Calculated properties

[r2SCAN] cubic GaNi6Ge (space group Fm-3m, No. 225): magnetic moment per atom = 0.2 μ_B/atom
[r2SCAN] tetragonal Y11Ge10 (space group I4/mmm, No. 139): magnetic moment per atom = 0.0 μ_B/atom
[r2SCAN+U] monoclinic InCo4O8 (space group C2/m, No. 12): magnetic moment per atom = 0.0 μ_B/atom
[HSE06] cubic AlCoCuTi (space group F-43m, No. 216), lattice parameters set to TiIrCoAl values: magnetic moment per atom = 0.3 μ_B/atom
[r2SCAN] triclinic In3C2F (space group P-1, No. 2): magnetic moment per atom = 0.0 μ_B/atom
[HSE06] monoclinic TaLaCa2O6 (space group Pc, No. 7): magnetic moment per atom = 0.0 μ_B/atom
[r2SCAN] hexagonal Ti5Sb (space group P-62m, No. 189): magnetic moment per atom = 0.0 μ_B/atom
[r2SCAN] monoclinic PuRb2O3 (space group C2/m, No. 12): magnetic moment per atom = 0.7 μ_B/atom
[r2SCAN+rVV10] orthorhombic TaCoTe4 (space group Pmn21, No. 31): magnetic moment per atom = 0.0 μ_B/atom
[r2SCAN] cubic TiCo2Si (space group Fm-3m, No. 225): magnetic moment per atom = 0.5 μ_B/atom [measured: saturation moment per atom = 0.49 μB (L2_1)]
[AM05] tetragonal Mn2VGe (space group P4/mmm, No. 123), +2.4% (100) biaxial strain: magnetic moment per atom = 0.2 μ_B/atom
[r2SCAN+rVV10] RbPu2SbS8 (space group Cm): magnetic moment per atom = 0.7 μ_B/atom
[r2SCAN] orthorhombic WAlAuO6 (space group Pbcm, No. 57): magnetic moment per atom = 0.0 μ_B/atom
[HSE06+D3(BJ)] tetragonal samarium oxide bromide (space group P4/nmm, No. 129): magnetic moment per atom = 1.7 μ_B/atom
[r2SCAN] trigonal Fe4MoTa (space group P-3m1, No. 164): magnetic moment per atom = 1.6 μ_B/atom
[r2SCAN+rVV10] tetragonal Hg2CuBTe4 (space group I-4, No. 82): magnetic moment per atom = 0.0 μ_B/atom
[MS-B86bl] Fe2CoGe (space group F-43m), +2% biaxial strain in the (110) plane: magnetic moment per atom = 1.3 μ_B/atom [measured: unstrained Fe2CoGe (F-43m): saturation moment per atom = 1.25 μB (polycrystal, 5 K, SQUID magnetometry at 5 T)]
[r2SCAN] monoclinic Pt3Ni3Co2Fe (space group C2, No. 5): magnetic moment per atom = 1.1 μ_B/atom
[r2SCAN+U] monoclinic PuRbBrCl3 (space group C2/m, No. 12): magnetic moment per atom = 0.8 μ_B/atom
[r2SCAN] MnFe3Al (space group P21/c): magnetic moment per atom = 2.2 μ_B/atom
[r2SCAN] tetragonal InLa5Si2 (space group I4/mcm, No. 140): magnetic moment per atom = 0.0 μ_B/atom
[r2SCAN+rVV10] RbNiAsF6 (space group P3), on the lattice of RbNiSbF6 (remark: doubtful: it relaxed to a cell whose proportions differ from the given one's by over 8%): magnetic moment per atom = 0.2 μ_B/atom
[PBEsol+SOC] orthorhombic Au2Pd3V (space group Cmmm, No. 65) (remark: not the ground state): magnetic moment per atom = 0.3 μ_B/atom
[r2SCAN] MoCrB3 (space group Cmcm): magnetic moment per atom = 0.0 μ_B/atom